Calculated properties

| compound | symmetry | case | observed | method | remark | result |
|---|---|---|---|---|---|---|
| Bi3(Se2O5)(SeO3)3F | P2_1 | - | - | r2SCAN meta-GGA | - | elastic tensor component C44 25.2 GPa; elastic tensor component C55 17.1 GPa; elastic tensor component C66 20.7 GPa; elastic tensor component C15 -1.9 GPa; elastic tensor component C25 -4.2 GPa; elastic tensor component C35 1.4 GPa |
| NaCa2AcS4 | P2/m | - | - | r²SCAN+rVV10 | - | average atomic basin volume of sodium from Bader analysis 9.5 Å³; average atomic basin volume of calcium from Bader analysis 13.5 Å³; average atomic basin volume of actinium from Bader analysis 24.2 Å³; average atomic basin volume of sulfur from Bader analysis 34.4 Å³ |
| CoCr2O4(100) on monoclinic Ga2O3(100) | - | - | - | r²SCAN+rVV10 | - | W_sep 1.08 J m⁻²; minimum interfacial distance 1.94 Å; interface dipole barrier 0.376 eV |
| Hf2Nb2CN3 | P2/m | N_C^0, 32-atom host supercell, chemical potentials taken from the elemental phases | - | PET-OMAD-S (machine-learned potential) | - | formation energy E_f -1.94 eV |
| Cu3Fe4(PO4)6 | P-1 | - | - | r²SCAN+U | - | hole effective mass at 9° from [1−11] 18 m₀; hole effective mass at 8° from [111] 35 m₀ |
| La2CrPdAs2O2 | P-4m2 | - | - | r²SCAN+SOC | - | local orbital moment on Cr for spin quantisation along the c axis -0.037 μ_B; local orbital moment on Pd for spin quantisation along the c axis 0.039 μ_B; orbital moment μ_L of Pd for spins parallel to the a axis 0.030 μ_B |
| ScPd2Au6 | C2/m | - | - | r2SCAN meta-GGA | - | plasma frequency ω_p 5.25 eV; Fermi-surface rms average of v_F 7.92 ×10⁵ m/s; electrical resistivity times electron MFP 14.9 ×10⁻¹⁶ Ω m²; lowest plasma frequency ω_p 4.60 eV; highest plasma frequency ω_p in any direction 5.57 eV; product of resistivity and electron mean free path along the most favourable axis 13.0 ×10⁻¹⁶ Ω m² |
| Sr6Sn2Ge | P-62m | - | - | r2SCAN meta-GGA | - | shortest Sr–Ge distance 3.32 Å; shortest Sr–Sn distance 3.35 Å |
| Sc5PTe4 | R-3m | - | - | r2SCAN meta-GGA | - | spectral reflectance R(λ) at 450 nm 29 %; spectral reflectance R(λ) at 550 nm 25 %; spectral reflectance R(λ) at 633 nm 20 %; spectral reflectance R(λ) at 650 nm 19 % |
| zinc-blende CdTe | F-43m | Na on Cd's site next to Na on Cd's site | - | HSE06 hybrid DFT | shallow levels aren't counted | lower limit of the stable charge-state range -2 e |
| Pb2AlNbO6 | Fm-3m | - | - | MACE-MPA-0 (machine-learned potential) | without LO-TO splitting | highest-frequency Γ mode without LO–TO splitting 758 cm^-1 |
| Ge2SnSiO8 | Pmmm | ε_[001] = +1%, uniaxial | - | rigid-ion Morse (force field) | - | E_strain 1.412 meV atom⁻¹; longitudinal stress in uniaxial tension (+) or compression (−) 4.588 GPa |
| Mn3Si (trimanganese silicide) | Fm-3m | - | volume 11.71 Å³/atom (diffraction) | SCAN | - | mean atomic volume 11.1 Å3/atom |
| CoGa2 | P4/mmm | (111) surface, no spin | - | r²SCAN+rVV10 | - | surface energy γ 1.56 J m⁻² |
| ilmenite lithium niobate (0001) surface | - | top layer Li, then 3 O, from the bulk band edges | LiNbO3 (R3c): surface electron affinity 1.5 eV | HSE06 hybrid DFT | - | surface electron affinity χ 2.23 eV |
| Mg3PdZn | - | (110)-cut slab, approximately 9 Å thick, indexed in the ordered unit cell, with Cd on the outermost Mg sites | - | DFT (PBEsol) | - | theoretical energy gap 0.00 eV |